Simulation summary

Crystal, Symmetry, System, Theory, Cell volume per atom [Å³/atom], expt.
trigonal NaNiScF6, P-31c, -, r2SCAN+U, 13.1, -
tetragonal Zr6Ti4AgAu, I4/mmm, -, HSE06 hybrid DFT, 20.2, -
monoclinic Nb5Ru6In, P2/m, -, r2SCAN meta-GGA, 15.9, -
ZrNb5C5, C2/m, -, r2SCAN meta-GGA, 12.4, -
monoclinic TaPd5, P2/m, -, DFT (PBEsol), 14.9, -
Pb4Hg2Se5Te, P-3m1, -, r2SCAN+SOC, 28.0, -
LuInO3, R-3, -, r2SCAN meta-GGA, 13.2, -
half-Heusler TiNiGe, F-43m, +0.8% uniaxial strain along [111], HSE06 hybrid DFT, 14.7, -
orthorhombic CaMgCo2F8, Cmmm, -, r2SCAN+U, 12.4, -
In3Al3NP5, P3m1, at 4.5 GPa, PET-OMat-S (machine-learned potential), 20.7, -
orthorhombic Sc6Cu5Zn, Cmmm, -, r2SCAN meta-GGA, 17.2, -
Ni6O7, P-1, -, r2SCAN+U, 9.5, -
triclinic Yb(H2SO4)2(HSO4)2, P-1, -, r2SCAN+rVV10, 11.8, -
Cu2ZnSi0.5Ge0.5Te4, I-42m, substitutionally disordered alloy, r2SCAN+rVV10, 26.5, -
Ga4SbAs3, P63mc, -, GFN1-xTB (tight binding), 25.3, -
Ti2Ni2SnSb, I-42d, -, r2SCAN meta-GGA, 17.2, -
rhombohedral Ba6IrPtAg2, R3, -, r2SCAN meta-GGA, 41.9, -
monoclinic Pb6S5, C2/m, +1% (001) biaxial strain, HSE06 hybrid DFT, 28.0, -
hexagonal Y7Rh3, P63mc, -, r2SCAN meta-GGA, 26.0, -
hexagonal K3YTe2O9, P63/mmc, -, r2SCAN meta-GGA, 14.9, -
orthorhombic Rb4IBr3, Cmmm, -, r2SCAN+rVV10, 42.3, -
La4SnPbO10, P2/m, +4.5% uniaxial strain along [010], PET-OMat-S (machine-learned potential), 14.4, -
hexagonal Pd7B3, P63mc, -, r2SCAN meta-GGA, 12.3, -
orthorhombic ScCoC2, Amm2, -, r2SCAN meta-GGA, 10.4, -
ThSi2-type YSi2, -, +2.4% (001) biaxial strain, HSE06 hybrid DFT, 19.3, unstrained YSi2 (P6/mmm): volume 17.53 Å³/atom (diffraction)
SrAgIn, C2/m, -, PET-OMat-S (machine-learned potential), 28.5, -
α-Ta5Si3, I4/mcm, -, r2SCAN meta-GGA, 15.8, volume 15.44 Å³/atom (diffraction)
rhombohedral InF3, R-3c, +1.5% (0001) biaxial strain, PET-OMat-S (machine-learned potential), 16.5, unstrained InF3 (R-3c): volume 15.19 Å³/atom (diffraction)
K2NaLuF6, I4/m, -, DFT (PBEsol), 16.0, -
rhombohedral NiCoO2, R-3m, -, r2SCAN+U, 9.4, -
hexagonal NiCu4In, P6/mmm, -, HSE06 hybrid DFT, 13.3, -
monoclinic Sc4GeTe2S, P2/m, -, r2SCAN meta-GGA, 22.3, -